Calculated properties

compound & symmetry & system & functional & remark & result & expt. \\
\hline
Ti$_4$Mn$_5$NiSi$_2$ & Amm2 & double counting: fixed, bands: r2scan, kelvin: 600 & r2SCAN+DMFT at 600 K with a fixed double counting & - & smaller of the magnetic-ion shares of the valence and conduction band edge states in DMFT, taken as 0 when no gap exists or a wide band sets it 0.00 %; electronic heat capacity coefficient by DMFT 46 mJ/(mol K²) & - \\
wurtzite boron nitride (BN) & - & - & r2SCAN & - & mean linear expansion coefficient α at 300 K 1.621 ×10⁻⁶ K⁻¹; Grüneisen parameter at 300 K 0.842; isobaric heat capacity at 300 K 16.138 J/(mol K); S at 298.15 K 6.522 J/(mol K) & linear thermal expansion coefficient = 2.7 10⁻⁶/K (wurtzite (w-BN)), heat capacity = 16.51 J/(mol K) (w-BN (wurtzite), 300 K); BN (P63/mmc): standard entropy = 15 J/(mol K) (298.15 K, evaluated compilation) \\
manganese aluminum germanide (MnAlGe) & Pnma & - & r2SCAN & - & vibrational entropy at 50 K 5.7 J/(mol K); vibrational entropy at 100 K 25.2 J/(mol K); vibrational entropy at 200 K 62.4 J/(mol K); vibrational entropy at 298 K 88.8 J/(mol K); vibrational entropy at 600 K 138.9 J/(mol K); vibrational entropy at 1000 K 176.7 J/(mol K) & - \\
SrIn$_2$As & Amm2 & - & r2SCAN+rVV10 & - & E_above_hull 132 meV/atom; cohesive energy 3.18 eV per atom; Fermi-level density of states 0.32 per eV per atom; band value of the electronic specific heat coefficient 3.04 mJ/(mol K²); crystal density 5.84 g/cm³ & - \\
ZnV$_2$Se$_4$ & C2/m & - & PBEsol+DMFT & - & electronic specific-heat coefficient γ 25.361 mJ/(mol K²) & - \\
BaSrAgCuO4 & Pmmm & +2.4% shear strain between [100] and [001] & PBEsol+DMFT & - & electronic specific-heat coefficient γ 2.216 mJ/(mol K²) & - \\
TiGa2 & Cmmm & - & r2SCAN & - & E_above_hull 0.0 meV/atom; cohesive energy 3.93 eV per atom; Fermi-level density of states 0.35 per eV per atom; band value of the electronic specific heat coefficient 2.49 mJ/(mol K²); crystal density 6.72 g/cm³ & - \\
amorphous Fe$_{66}$Co$_{14}$P$_{10}$W$_{10}$ alloy & - & - & r2SCAN & a learned potential made the glass; some cells are partly ordered & vibrational entropy S$_{vib}$ at 300 K 3.55 k_B per atom; zero-point energy 37.4 meV/atom & - \\
Mg3Zn2In & Cmmm & - & r2SCAN & - & E_above_hull 90 meV/atom; cohesive energy 1.80 eV per atom; Fermi-level density of states 0.34 per eV per atom; band value of the electronic specific heat coefficient 4.86 mJ/(mol K²); crystal density 4.58 g/cm³ & - \\
silica (SiO$_2$) & P2$_1$/c & - & r2SCAN & - & vibrational entropy at 50 K 3.9 J/(mol K); vibrational entropy at 100 K 11.7 J/(mol K); vibrational entropy at 200 K 28.2 J/(mol K); vibrational entropy at 298 K 43.5 J/(mol K); vibrational entropy at 600 K 81.0 J/(mol K); vibrational entropy at 1000 K 114.9 J/(mol K) & SiO2 (phase not stated): standard entropy = 41.84 J/(mol K) (298 K) \\
LaMg$_9$Zn$_3$ & C2/m & - & r2SCAN & - & E_above_hull 1 meV/atom; cohesive energy 1.97 eV per atom; Fermi-level density of states 0.33 per eV per atom; band value of the electronic specific heat coefficient 10.1 mJ/(mol K²); crystal density 3.33 g/cm³ & - \\
La$_3$Zn$_3$Si$_2$ & Cmcm & - & r2SCAN & - & E_above_hull 41 meV/atom; cohesive energy 3.79 eV per atom; Fermi-level density of states 0.52 per eV per atom; band value of the electronic specific heat coefficient 9.92 mJ/(mol K²); crystal density 5.78 g/cm³ & - \\
Mg$_2$MoN$_3$ & C2/c & - & PBEsol+DMFT & - & electronic specific-heat coefficient γ 1.446 mJ/(mol K²) & - \\
Ca$_2$RhN$_2$ & I4/mmm & - & PBEsol+DMFT & - & electronic specific-heat coefficient γ 10.125 mJ/(mol K²) & - \\
VRu$_3$ & Pm$\bar{3}$m & - & PBEsol+DMFT & - & electronic specific-heat coefficient γ 12.468 mJ/(mol K²) & - \\
PtCu5Au6 & Immm & - & r2SCAN & - & E_above_hull 28 meV/atom; cohesive energy 3.86 eV per atom; Fermi-level density of states 0.29 per eV per atom; band value of the electronic specific heat coefficient 8.0 mJ/(mol K²); crystal density 15.77 g/cm³; heat of formation with spin-orbit effects included -0.060 eV per atom & - \\
6R-tantalum disulfide (TaS2) & R3m & - & r2SCAN+rVV10 & - & E_above_hull 6 meV/atom; cohesive energy 6.03 eV per atom; Fermi-level density of states 0.54 per eV per atom; band value of the electronic specific heat coefficient 3.81 mJ/(mol K²); crystal density 7.00 g/cm³; heat of formation with spin-orbit effects included -1.198 eV per atom & TaS2 (1T, P-3m1): Sommerfeld coefficient = 1.401 mJ/(mol K²) (quenched; linear fit, low-temperature points deviate upward, low-temperature heat capacity); TaS2 (hexagonal): formation enthalpy = -354 kJ/mol (298 K); TaS2 (phase not stated): cohesive energy = 5.87 eV per atom, density = 6.9 g/cm³ \\
Mg$_8$Pt$_2$Zn & Immm & - & r2SCAN & - & E_above_hull 37 meV/atom; cohesive energy 2.85 eV per atom; Fermi-level density of states 0.34 per eV per atom; band value of the electronic specific heat coefficient 8.7 mJ/(mol K²); crystal density 5.26 g/cm³; heat of formation with spin-orbit effects included -0.423 eV per atom & - \\
SrCaCo$_4$C$_4$ & I422 & - & PBEsol+DMFT & - & electronic specific-heat coefficient γ 20.37 mJ/(mol K²) & - \\
Ta10SeS3 & P4mm & - & r2SCAN+rVV10 & - & E_above_hull 30 meV/atom; cohesive energy 7.38 eV per atom; Fermi-level density of states 0.46 per eV per atom; band value of the electronic specific heat coefficient 15.1 mJ/(mol K²); crystal density 13.54 g/cm³; heat of formation with spin-orbit effects included -0.573 eV per atom & - \\
Sr4GeSi3O8(OH)8 & P2 & - & first-order quasi-harmonic phonons in HSE06 (with r2SCAN's k-mesh correction) & - & mean linear thermal expansivity α$_V$/3 at 300 K from HSE06 12.4 ×10⁻⁶ K⁻¹; mean linear thermal expansion coefficient from 300 to 1000 K calculated with HSE06 14.3 ×10⁻⁶ K⁻¹; thermodynamic Grüneisen parameter at 300 K calculated with the HSE06 hybrid functional 1.19; thermal pressure coefficient γ$_V$ at 300 K calculated with HSE06 2.54 MPa/K; HSE06 bulk modulus (Reuss average) at 300 K 65.8 GPa; C$_p$(300 K) from HSE06 461 J/(mol K) & - \\
CoNiCuGe$_2$ & Pmma & - & r2SCAN, quasi-harmonic to first order, at constant pressure, with the electrons' part, if any & - & r2SCAN isobaric heat capacity at 300 K 120.5 J/(mol K) & - \\
Fe$_2$Ge & I4/mmm & - & PBEsol+DMFT & - & electronic specific-heat coefficient γ 110.07 mJ/(mol K²) & - \\
K2Bi8Se13 & C2/m & - & r2SCAN+rVV10 & - & isochoric heat capacity C$_V$ at T = 50 K 299 J/(mol K); isochoric heat capacity C$_V$ at T = 100 K 469 J/(mol K); isochoric heat capacity C$_V$ at T = 200 K 543 J/(mol K); isochoric heat capacity C$_V$ at T = 298 K 559 J/(mol K); isochoric heat capacity C$_V$ at T = 600 K 570 J/(mol K); isochoric heat capacity C$_V$ at T = 1000 K 573 J/(mol K) & - \\